Eu4As2O in I4/mmm, #139 by r2SCAN+rVV10 -> incompressibility 59 GPa
L21 DyCu2In by r2SCAN -> incompressibility 97 GPa
AgGaTe2 (silver gallium telluride) in P-4m2, #115 by PBEsol -> incompressibility 49 GPa [lab value: AgGaTe2 (I-42d): bulk modulus 41.21 GPa (powder)]
In4P2BiSb in Pmm2, #25 by PBEsol -> incompressibility 50 GPa
Zr3Fe8In in R3m by r2SCAN -> incompressibility 132 GPa
Mg4SeO3 in Pm-3m, #221 by PBEsol -> incompressibility 110 GPa
CaMgCo3O8 in Cm by SevenNet-0 (machine-learned potential) -> incompressibility 96 GPa
MgV4O8 in Cm by r2SCAN+U -> incompressibility 137 GPa
La2MoO6 in P-3c1 by r2SCAN -> incompressibility 137 GPa
CuBe4AlO6 (copper beryllium aluminum oxide) in R-3m, #166 by r2SCAN+U -> incompressibility 211 GPa
HfTi2C3 in P-3m1 by r2SCAN -> incompressibility 253 GPa
Cd2Sb4SiBr8 in P3m1, #156 by r2SCAN+rVV10 -> incompressibility 15 GPa